Computed values

r²SCAN+U run on CdCl2-type nickel dioxide finished: density = 4.89 g cm⁻³
HSE run on NaCN in Imm2 finished: theoretical direct band gap = 7.10 eV
r²SCAN run on CsRh2P2 in I4/mmm finished: electrical resistivity at 300 K = 20 micro-ohm cm
GGA-PBE run on B1 Co1 Ta1 in P-62m finished: K_0 = 277 GPa
HSE run on Ac1 Cl6 Cs2 Na1 in Fm-3m finished: theoretical band gap = 6.3 eV
GGA-PBEsol run on Bi1 Ca1 Tb1 Te1 in P4/mmm finished: formation enthalpy = -1.3 eV per atom
r²SCAN+rVV10 run on H3 K1 O4 Te1 in Pna2_1 finished: volume = 13 Å^3/atom
GGA-PBE run on B1 Fe1 Mo1 in Pnma, no spin finished: K_0 = 309 GPa
r²SCAN+U+rVV10 run on Br5 Mn1 W1 in C2/m finished: maximum magnetic moment on an individual atom = 4.44 μB, μ_0M_s = 0.00 T, energy of the lowest non-ferromagnetic order relative to the ferromagnetic state = -129 meV per magnetic atom
PBE0@PBE run on ordered Sb2Se1.5S1.5 in Pmn2_1, -2.4% biaxial strain in the (010) plane finished: theoretical direct gap E_g,dir = 1.914 eV [expt.: Sb2Se1.5S1.5 (alloy, Pnma): band gap 1.33 eV (nanostructure, optical absorption)]
r²SCAN, of the electrons alone, at long wavelengths run on Na2ZnSnS4 in I-4 finished: refractive index (RI) = 2.081, Δn = 0.019
PET-OMAD-S (machine-learned potential) run on Hf1 N3 Zr2 in I4/mmm finished: K_0 = 254 GPa
HSE06@PBE run on In2GaAlP2As2 in Cm finished: theoretical band gap = 1.3 eV
r²SCAN run on H4 Mg1 P2 in P-4m2 finished: density = 1.17 g cm⁻³, energy above the convex hull of competing phases = 18 meV/atom, E_coh = 2.76 eV per atom
r²SCAN, from the optical spectrum run on Sc2Ni12P7 in P-6 finished: plasma frequency of the Drude term = 1.80 eV
r²SCAN, for the best-conducting or the mean polarisation run on Cu3S2 in Pn-3m finished: energy ħω_pl of the lowest plasma resonance (highest-conductivity or mean polarisation) = 1.74 eV
r²SCAN run on C1 Eu2 Ga1 Ir2 in Immm finished: volume = 21 Å^3/atom
r²SCAN run on FeB4 in Pnnm finished: density = 4.63 g cm⁻³, energy above the convex hull of competing phases = 14 meV/atom, E_coh = 5.98 eV per atom, DOS at E_F = 0.29 per eV per atom
r²SCAN run on W in Im-3m, -2% biaxial strain in the (111) plane finished: basal-plane ρλ = 8.599 10⁻¹⁶ Ω m², ρλ figure of merit for c-axis transport = 8.334 10⁻¹⁶ Ω m², strain energy per atom = 21.68 meV/atom, direction-averaged in-plane stress σ_ip (positive for tension) = -11.36 GPa
GGA-PBEsol run on Al1 N1 Ti2 in P6_3/mmc, -1.2% biaxial strain in the (0001) plane finished: volume = 13 Å^3/atom
r²SCAN+rVV10 run on Cr1 N2 Y1 in R-3m finished: net magnetization = 0.0 μ_B/atom
r²SCAN run on Al1 Ga1 Si1 Zr1 in I4/mmm finished: formation enthalpy = -0.4 eV per atom
GGA-PBE run on Al5 Ba2 in Cmcm finished: volume = 28 Å^3/atom
EAM (force field) run on L11 PtCu in R-3m, +1.5% uniaxial strain along [0001] finished: lowest ω_opt(Γ) (< 0 if imaginary) = 87.72 cm⁻¹
r²SCAN+rVV10 run on Au1 Te5 Th1 in Cmcm finished: volume = 35 Å^3/atom
HSE run on K2 Sb1 Te4 Tl1 in I-42m finished: theoretical band gap = 0.8 eV
DD-r²SCANH with spin-orbit coupling run on indium oxyhydroxide (InO(OH)) in Pmn2_1 finished: theoretical band gap = 4.7 eV [expt.: optical gap 3.7 eV (at an unstated temperature, by diffuse reflectance, on a powder)]
LDA run on rock-salt hafnium carbide, at 16 GPa finished: density of states within about 0.2 eV of the Fermi energy = 0.140 states/eV per atom, direction-averaged Drude plasma frequency = 3.542 eV, (ρλ)_avg over directions = 28.16 10⁻¹⁶ Ω m²
GGA-PBE run on CH2-bridged dimer HO–Si(NH)(O)–CH2–Si–PH2 subjected to +2% strain finished: strain and steric energy = 1.39 eV per dimer, ionisation energy I = 4.23 eV
r²SCAN+rVV10 run on ordered SrI0.5Cl1.5 in R3m finished: volume = 32 Å^3/atom
a learned potential, quasi-harmonic to first order, on a structure that the potential relaxed and DFT didn't run on Li5Pt6P6 in Im-3m finished: orientationally averaged coefficient of linear thermal expansion α at room temperature from a machine-learned interatomic potential = 11.0 ppm/K, average coefficient of linear thermal expansion between 300 and 1000 K from a machine-learned interatomic potential = 12.0 ppm/K, thermodynamic Grüneisen parameter at room temperature computed with a machine-learned interatomic potential = 1.31, thermal pressure coefficient at room temperature from a machine-learning potential = 3.27 MPa/K, α_a(300 K) from a machine-learned interatomic potential = 11.0 ppm/K, linear thermal expansion coefficient along the b axis at room temperature from a machine-learned potential = 11.0 ppm/K
r²SCAN run on Al1 Si1 W1 in P3_212 finished: density = 9.34 g cm⁻³, energy above the convex hull of competing phases = -6 meV/atom, E_coh = 5.66 eV per atom, DOS at E_F = 0.49 per eV per atom